- (116) tetragonal Cs3 I2 Mg1 Na1 Se2 surface in I-4m2, tetragonal: r²SCAN+rVV10 surface energy σ 0.35 J/m2
- ScNbO4 in I41/a: HSE06 computed direct gap Eg,dir 5.322 eV; vs experimental value: ScNbO4 (P2/c): optical gap 4.8 eV (from a fit with excitons, not a Tauc plot, at room temperature, by diffuse reflectance, on a powder)
- tetragonal Al1 Hf1 N1 in P4/nmm, tetragonal: PET-OMat-S (machine-learned potential) V/N 13.1 Å3/atom
- orthorhombic Ba1 Bi1 Sb1 in Cmcm, orthorhombic: r²SCAN+rVV10 density of states at the Fermi energy including spin-orbit interaction 0.39 per eV per atom
- tetragonal Au1 Mg2 Pd1 in P4/mmm, tetragonal: r2SCAN B0 98 GPa
- trigonal ordered Mg0.8Cd0.2Te in P3m1, trigonal: r²SCAN+rVV10 and r²SCAN maximum thickness-shear electromechanical coupling coefficient k² 2.2 %, maximum effective transverse piezoelectric coefficient e31,f 0.23 C/m2, highest figure of merit for piezoelectric energy harvesting 0.7 GPa
- orthorhombic Eu1 O4 Se1 in Cmcm, orthorhombic: r2SCAN electronic density of states at the Fermi level N(EF) 0.24 per eV per atom
- monoclinic Au3 Mn1 Zn4 in C2/m, monoclinic: r2SCAN enthalpy of formation -0.16 eV per atom
- cubic Fe4 Mg1 Zr1 in F-43m, cubic: r2SCAN closest Fe–Fe contact distance 2.47 Å, minimum magnesium–iron bond distance d_min 2.91 Å, minimum zirconium–iron bond distance d_min 2.91 Å
- a-Te-Ge-Sb (15 at.% Ge and 13 at.% Sb, balance Te): r²SCAN+rVV10 (remark: a learned potential made the glass; this method failed its lab check; its conductivities tend to be low) 100 K thermal conductivity by the Allen-Feldman (AF) method 0.134 W/m-K, 150 K thermal conductivity by the Allen-Feldman (AF) method 0.139 W/m-K, 200 K thermal conductivity by the Allen-Feldman (AF) method 0.140 W/m-K, 250 K thermal conductivity by the Allen-Feldman (AF) method 0.141 W/m-K, 400 K thermal conductivity by the Allen-Feldman (AF) method 0.142 W/m-K, 500 K thermal conductivity by the Allen-Feldman (AF) method 0.142 W/m-K
- Co5CuP in P4/mmm: r2SCAN mean density of states in a window of roughly ±0.2 eV centred on EF 0.879 states/eV per atom, spin polarisation near the Fermi level -63.67 %, largest atomic spin magnetic moment 1.983 μB
- rhombohedral B2 Mo1 O6 Sc1 in R-3, rhombohedral: r²SCAN+U B0 184 GPa
- tetragonal ordered AuIn1.5Al0.5 in P-4m2, tetragonal: r2SCAN B0 81 GPa
- Ra2ThAu6 in P6/mmm: r2SCAN ω_log (r2SCAN) 6.1 meV, r2SCAN London penetration depth λL in the clean limit 61 nm, clean-limit coherence length (r2SCAN) 460 nm, relative width of the superconducting gap distribution on the Fermi surface (r2SCAN functional) 68 %, λ⟨ω²⟩ 31 meV²
- monoclinic Br7 Ga2 Hg2 in Cm, monoclinic: r²SCAN+rVV10 on-site magnetic moment m_Hg 0.08 μB
- tetragonal Al5 Mn4 Ni1 in P4/mmm, tetragonal: r2SCAN electronic density of states at the Fermi level N(EF) 0.38 per eV per atom